Simulation summary

1. ZnSiN2 (space group R3m), +1.5% biaxial strain in the (0001) plane: r²SCAN+D4 harmonic mean of the directional hole effective masses 0.655 mₑ, strain energy E_s 6.036 meV/atom, mean in-plane stress (negative in compression) 6.236 GPa
2. wurtzite ZnO (space group P6_3mc, no. 186), (0001) plane strained biaxially by +2.25%: PBEsol harmonic mean of the directional hole effective masses 0.398 mₑ, strain energy E_s 6.778 meV/atom, mean in-plane stress (negative in compression) 4.608 GPa; vs experimental value: unstrained ZnO (wurtzite, P63mc): hole mass 0.59 m_e (single value)
3. zinc-blende InP, at 2 GPa: SCAN harmonic mean of the directional hole effective masses 0.173 mₑ; vs experimental value: InP (F-43m) at ambient pressure: hole mass 0.6 m_e (300 K)
4. InGa2P3 (space group Cmc21): PW91 harmonic mean of the directional hole effective masses 0.189 mₑ
5. Sc2GaN3 (space group I4/mmm, no. 139): PBEsol harmonic mean of the directional hole effective masses 0.338 mₑ, G_VRH 144.5 GPa, Young's modulus (Voigt–Reuss–Hill average) 352.7 GPa, C11 418.0 GPa, C12 69.47 GPa
6. zinc-blende SiC, -0.8% axial strain in the [110] direction: PBEsol harmonic mean of the directional hole effective masses 0.494 mₑ, G_VRH 188.2 GPa, Young's modulus (Voigt–Reuss–Hill average) 442.3 GPa, strain energy E_s 1.020 meV/atom, axial stress under uniaxial loading (tensile positive) -3.739 GPa; vs experimental value: unstrained SiC (3C, F-43m): hole mass 0.45 m_e, Young's modulus 410 GPa (polycrystal); unstrained SiC (zinc blende (3C, beta), F-43m): shear modulus 192 GPa (quoted earlier experiment)
7. antifluorite Li2S (space group Fm-3m): LDA harmonic mean of the directional hole effective masses 0.679 mₑ
8. cubic perovskite CsCdF3 (space group Pm-3m, no. 221), +2% biaxial strain parallel to (001), zero out-of-plane strain: LDA (remark: doubtful) harmonic mean of the directional hole effective masses 0.978 mₑ